First-principles data

HfPtSi [F-43m, #216], pressurized to 10 GPa / r2SCAN / lowest optical phonon frequency at Γ (imaginary shown as negative): 201.6 cm⁻¹ / direction-averaged lattice contribution to the thermal conductivity at 300 K: 36.58 W/m·K / average lattice thermal conductivity of the isotopically pure crystal at 300 K: 38.04 W/m·K
Hf2PdSi2 [Immm, #71], pressurized to 4.5 GPa / HSE06 / lowest optical phonon frequency at Γ (imaginary shown as negative): 126.3 cm⁻¹
cubic perovskite BaMoO3, -3% axial strain in the [111] direction / PBEsol / lowest optical phonon frequency at Γ (imaginary shown as negative): 133.9 cm⁻¹
BaLi4As2 [R-3m, #166] / PET-OMat-S (machine-learned potential) / lowest optical phonon frequency at Γ (imaginary shown as negative): 73.68 cm⁻¹
Cr2FeAl [Pmmm] / PET-OMat-S (machine-learned potential) / lowest optical phonon frequency at Γ (imaginary shown as negative): 139.7 cm⁻¹
K2PbSnCl6 [R3, #146] / PBEsol / lowest optical phonon frequency at Γ (imaginary shown as negative): 57.03 cm⁻¹ / ⟨ε_∞⟩: 3.833 / polarization-averaged long-wavelength refractive index: 1.958 / birefringence n_∥ − n_⊥ relative to the optic axis: -0.012
CdHg4Zn3S8 [P3m1, #156] / Stillinger-Weber (force field) / lowest optical phonon frequency at Γ (imaginary shown as negative): 23.83 cm⁻¹
rhombohedral lanthanum aluminum oxide [R-3c, #167], -4.5% (0001) biaxial strain / SG4 / lowest optical phonon frequency at Γ (imaginary shown as negative): 146.2 cm⁻¹ / ⟨ε_∞⟩: 4.869 / polarization-averaged long-wavelength refractive index: 2.207 / birefringence n_∥ − n_⊥ relative to the optic axis: 0.001 [experiment: unstrained LaAlO3 (R-3c): refractive index = 2 (at 1240 nm, spectroscopic ellipsometry); unstrained LaAlO3 (perovskite, R-3c): electronic permittivity = 4.51 (single crystal, FTIR reflectivity with factorized TO-LO fit)]
In4AlPAs4 [I-4m2, #119] / r2SCAN / lowest optical phonon frequency at Γ (imaginary shown as negative): 47.37 cm⁻¹ / direction-averaged lattice contribution to the thermal conductivity at 300 K: 19.26 W/m·K / κ_lat ⊥ c at 300 K: 22.13 W/m·K / average lattice thermal conductivity of the isotopically pure crystal at 300 K: 19.30 W/m·K
rock-salt TlCl [Fm-3m], -1% biaxial strain in the (110) plane / GAM / lowest optical phonon frequency at Γ (imaginary shown as negative): 65.01 cm⁻¹ / ⟨ε_∞⟩: 3.806 / polarization-averaged long-wavelength refractive index: 1.951 [experiment: unstrained TlCl (Pm-3m): electronic permittivity = 5 (square of refractive index, labelled sodium D line), refractive index = 2.162 (long-wavelength limit, n infinity)]
NiCu2 [P-3m1], +0.75% uniaxial strain along [11-20] / CHGNet 0.3.0 (machine-learned potential) / lowest optical phonon frequency at Γ (imaginary shown as negative): 77.05 cm⁻¹
germanium disulphide (GeS2) [P4_12_12, #92] / HSE06 / lowest optical phonon frequency at Γ (imaginary shown as negative): 46.31 cm⁻¹
CsCl2 [I4/mmm, #139], -1.5% axial strain in the [100] direction / r2SCAN / lowest optical phonon frequency at Γ (imaginary shown as negative): 20.65 cm⁻¹ / ⟨ε_∞⟩: 2.985 / polarization-averaged long-wavelength refractive index: 1.728
ZrNbRu [I4mm, #107] / HISS / lowest optical phonon frequency at Γ (imaginary shown as negative): 170.1 cm⁻¹
MnGeO3 [Pmma] / rVV10 (remark: not the ground state) / lowest optical phonon frequency at Γ (imaginary shown as negative): 24.65 cm⁻¹
B1 zinc monoxide, -0.5% axial strain in the [001] direction / AM05 / lowest optical phonon frequency at Γ (imaginary shown as negative): 212.3 cm⁻¹
h-boron nitride, strained +3.6% in shear between [11-20] and [0001] / r²SCAN+rVV10 / lowest optical phonon frequency at Γ (imaginary shown as negative): 51.06 cm⁻¹
W3Mo3Al2C4 [P3m1, #156] / PET-MAD-S 1.6 (machine-learned potential) / lowest optical phonon frequency at Γ (imaginary shown as negative): 46.69 cm⁻¹
K2AgCuTe2 [P-6m2] / r2SCAN / lowest optical phonon frequency at Γ (imaginary shown as negative): 33.65 cm⁻¹ / direction-averaged lattice contribution to the thermal conductivity at 300 K: 0.882 W/m·K / κ_lat ⊥ c at 300 K: 1.163 W/m·K / lattice contribution to the c-axis thermal conductivity at 300 K: 0.320 W/m·K / average lattice thermal conductivity of the isotopically pure crystal at 300 K: 0.886 W/m·K
K2PbTa2O7 [I4/mmm] / SevenNet-0 (machine-learned potential) / lowest optical phonon frequency at Γ (imaginary shown as negative): -75.70 cm⁻¹
TiMnRhGe [F-43m] / LDA / lowest optical phonon frequency at Γ (imaginary shown as negative): 222.2 cm⁻¹
tetragonal TaNi3 / LDA / lowest optical phonon frequency at Γ (imaginary shown as negative): 170.8 cm⁻¹
CsRbLi4BiSb [Pmm2] / vdW-DF2 / lowest optical phonon frequency at Γ (imaginary shown as negative): 37.04 cm⁻¹
magnesium telluride (MgTe) [F-43m, #216], -2% axial strain in the [110] direction / PBEsol / lowest optical phonon frequency at Γ (imaginary shown as negative): 239.0 cm⁻¹ / direction-averaged lattice contribution to the thermal conductivity at 300 K: 10.24 W/m·K / average lattice thermal conductivity of the isotopically pure crystal at 300 K: 10.56 W/m·K